lead hafnate [Ima2, no. 46], [001], [010] shear strain component = +3%
functional: HSE06 hybrid DFT
calculated smallest direct gap: 3.528 eV
hole effective mass mh* harmonically averaged over directions: 1.300 m0
elastic strain energy: 2.041 meV atom⁻¹
shear stress σs: 1.424 GPa
experiment: unstrained PbHfO3 (perovskite, Pbam): band gap = 3.4 eV (optical measurement)

MgPd₃Sn [Cmcm, no. 63]
functional: r2SCAN meta-GGA
calculated band-gap energy: 0.0 eV

FeGe3Se2Te2 [Cm]
functional: PET-OMat-S (machine-learned potential)
remark: not the ground state
lowest ω_opt(Γ) (< 0 if imaginary): 49.37 1/cm

CdZn₃S₃Se [P3m1, no. 156], neutral Cd vacancy (V(Cd)), 32-atom simulation cell
functional: r2SCAN meta-GGA
average outward displacement of the defect's nearest neighbors: -0.165 Å
maximum host-atom displacement: 0.212 Å

CuAlGeSe₄ [I4̄, no. 82], CB electrons
functional: r²SCAN with spin–orbit coupling
Seebeck coefficient (1e+18 cm⁻³ doping, 300 K): -475 μV/K
Seebeck coefficient (1e+19 cm⁻³ doping, 300 K): -284 μV/K
Seebeck coefficient (1e+20 cm⁻³ doping, 300 K): -126 μV/K
Seebeck coefficient (1e+21 cm⁻³ doping, 300 K): -41 μV/K

Cd2Ag3 [Immm]
functional: r²SCAN+D3(BJ)
average DOS within approximately ±0.2 eV of the Fermi level: 0.263 states/eV per atom

AgTeSeBr [P2₁/c, no. 14]
functional: r²SCAN+rVV10
ΔHf: -0.2 eV/atom

Cu₂MnTi₃Se₈ [R3̄m, no. 166]
functional: r²SCAN with spin–orbit coupling
magnetic anisotropy energy (MAE): -0.28 meV per magnetic atom
μ₀M_spin: 0.20 T

BiInSe₃ [Cmc2₁, no. 36]
functional: r²SCAN with spin–orbit coupling
remark: The undoped crystal's own electrons and holes change the coefficient by 10 μV/K or more up to 10¹⁸ per cm³ at 900 K, and the second set's often at heavier doping and lower temperature too. Those values hang on the gap, and on giving electrons and holes the same relaxation time. r2SCAN usually makes a gap too narrow. HSE06 gives these bands a gap of 1.15 eV
undoped electrical conductivity over relaxation time along the a axis at 600 K: 0.00063 ×10¹⁸ per Ω m s
undoped electrical conductivity over relaxation time along the a axis at 900 K: 0.031 ×10¹⁸ per Ω m s
undoped electrical conductivity over relaxation time along the b axis at 600 K: 0.00031 ×10¹⁸ per Ω m s
undoped electrical conductivity over relaxation time along the b axis at 900 K: 0.013 ×10¹⁸ per Ω m s
ratio of c-axis electrical conductivity to relaxation time at 600 K without doping: 0.00031 ×10¹⁸ per Ω m s
ratio of c-axis electrical conductivity to relaxation time at 900 K without doping: 0.014 ×10¹⁸ per Ω m s

CoMnCrO₄ [P4₁22, no. 91]
functional: r²SCAN+U
effective density of states in the valence band at 300 K: 4.5e+20 cm^-3
E(VB) − E(VB−1) in the spin channel of the valence-band maximum: 0.13 eV
magnitude of the VBM offset between spin channels: 1.59 eV

KGaH2 [Cmcm]
functional: r2SCAN meta-GGA
energy above the hull (EAH): 0.0 meV atom⁻¹
cohesive energy Ec: 2.40 eV/atom
theoretical density: 2.56 g/cm^3

VMoNi8 [P4/m]
functional: HSE06 hybrid DFT
atomic volume: 11 Å³/atom